Simulation summary

Calculations on NiAs-type VS [P63/mmc] (at 5 GPa) with DFT (LDA) yield a calculated E_g of 0.00 eV. With r2SCAN+rVV10, we obtain for CsCeTe4 [P4/nbm] a calculated minimum vertical gap between the valence and conduction bands of 0.73 eV and a calculated electronic band gap E_g with SOC included of 0.57 eV. Calculations on Ti2CaO5 [No. 63] with DFT (r2SCAN) yield an average LO phonon energy of 81 meV. With DFT (r2SCAN), we obtain for Ca8PdGa2 [C2/m] an atomic volume of 30.2 Å3/atom. Calculations on NiW2TiSi4 [No. 6] with DFT (LDA) (remark: doubtful: it includes the strain energy of another functional's geometry) yield an E_f of -0.29 eV/atom. Calculations on YTe2 [No. 129] with r2SCAN+rVV10 yield an Y c-axis RMS displacement at 298 K of 0.098 Å, an rms displacement of Y perpendicular to c at 298 K of 0.121 Å, a Te c-axis RMS displacement at 298 K of 0.093 Å and an rms displacement of Te perpendicular to c at 298 K of 0.132 Å. Calculations on TiScB4 [No. 71] with DFT (r2SCAN) yield a ρλ product along the least favorable axis of 13.8 ×10⁻¹⁶ Ω m². With r2SCAN+rVV10, we obtain for CH4LiO3P [No. 14] an average second-order on-site IFC of Li atoms of 82 N/m, an average second-order on-site IFC of H atoms of 219 N/m, an average second-order on-site IFC of C atoms of 777 N/m, an average second-order on-site IFC of P atoms of 987 N/m and an average second-order on-site IFC of O atoms of 387 N/m. With r2SCAN+rVV10, harmonic, we obtain for ZnCaSe2 [No. 31] a lowest wavenumber of the cell-doubling phonons calculated with r2SCAN (negative if imaginary) of 33 1/cm, a highest Γ-point phonon frequency without LO-TO splitting (r2SCAN) of 254 1/cm, a lowest optical phonon frequency ω_opt(Γ) in r2SCAN (< 0 if imaginary) of 55 1/cm, a ⟨ω_ph⟩ (r2SCAN) of 145 1/cm, an E_ZPE (r2SCAN) of 26.9 meV atom⁻¹ and a r2SCAN first phonon gap ω_top/ω_bottom (no gap = 1) of 1. Calculations on La9O9(O3)(O2)4 [C2/m] with DFT (r2SCAN) yield an atomic volume of 15.5 Å3/atom. Calculations on Li8N2Se [I41md] with r2SCAN shifted to the HSE06 gap yield a static index of refraction (electronic only) of 2.18, a clamped-ion dielectric permittivity ε(∞) of 4.74, an index of refraction at 589 nm of 2.30, a long-wavelength refractive-index anisotropy of 0.008, a 589 nm birefringence of 0.009 and an Abbe value of 13. With PET-OMat-S (machine-learned potential), we obtain for Al2In2N3As [No. 35] (at 1.5 GPa) a lowest zone-centre optic mode frequency (negative when imaginary) of 82.31 1/cm. With DFT (r2SCAN), we obtain for Ba2Zn6Ga3 [P-62m] an electron occupation of the 5p subshell per barium atom of 6.0, a centre of gravity of the occupied Ba 5p states with respect to the Fermi energy of -13.41 eV, an electron occupation of the 3d subshell per zinc atom of 10, a centre of gravity of the occupied Zn 3d states with respect to the Fermi energy of -7.24 eV, an electron occupation of the 4s subshell per gallium atom of 1.6 and a centre of gravity of the occupied Ga 4s states with respect to the Fermi energy of -6.05 eV. With r2SCAN+rVV10 shifted to the HSE06 gap, we obtain for C15H14FeO4 [No. 9] a n (E ∥ b, λ = 589 nm) of 1.75, a refractive index (589 nm, 24° from c) of 1.77 and a 589 nm refractive index along an indicatrix axis inclined at 11° to a of 1.81. Experiment gives Si (Fd-3m) a volume of 20.02 Å³/atom (298 K, diffraction). Calculations on hexagonal diamond silicon [No. 194] with PBE0-1/3+SOC yield an atomic volume of 20.0 Å3/atom. With DFT (r2SCAN), we obtain for monoclinic potassium chlorate an average second-order on-site IFC of K atoms of 36 N/m, an average second-order on-site IFC of Cl atoms of 819 N/m and an average second-order on-site IFC of O atoms of 273 N/m. With r2SCAN+rVV10, we obtain for the LaScO3 (001)/Hf (0001) interface an interfacial spacing d of 1.42 Å. Calculations on WTaAgO6 [No. 146] with DFT (r2SCAN) yield a Bader partial charge averaged over Ag sites of 0.74 e, a Bader partial charge averaged over Ta sites of 3.05 e, a Bader partial charge averaged over W sites of 3.19 e and a Bader partial charge averaged over O sites of -1.16 e. With DFT (r2SCAN), we obtain for SnNiSe4 [No. 74] an ε_2 at 3 eV excluding the intraband (Drude) term of 7.9 and an ε_2 at 5 eV excluding the intraband (Drude) term of 7.5. Calculations on Cd3MgSeS3 [No. 38] with DFT (LDA) (remark: doubtful) yield an ε_s of 9.1. With DFT (r2SCAN), we obtain for Fe3VB4 [No. 11] a modulus of rigidity of 186 GPa and an E-modulus of 444 GPa. With DFT (r2SCAN), we obtain for In6PdRh5 [No. 65] (remark: elastically unstable) a crystal density of 10.9 g/cm^3. Calculations on NiMg3Sc4 [No. 123] with DFT (r2SCAN) yield a modulus of rigidity of 30.4 GPa, an E-modulus of 77.7 GPa, a Poisson ratio of 0.28, a crystal density of 3.01 g/cm^3, a bulk modulus of elasticity of 58.0 GPa and a universal elastic anisotropy (A_U) of 2.0. Calculations on In8Au2Rh3 [No. 65] with DFT (r2SCAN) yield a small-sphere absorption in water over the 400–700 nm range of 19 μm²/μm³ and a small-sphere absorption in water over the 700–1350 nm range of 5.1 μm²/μm³.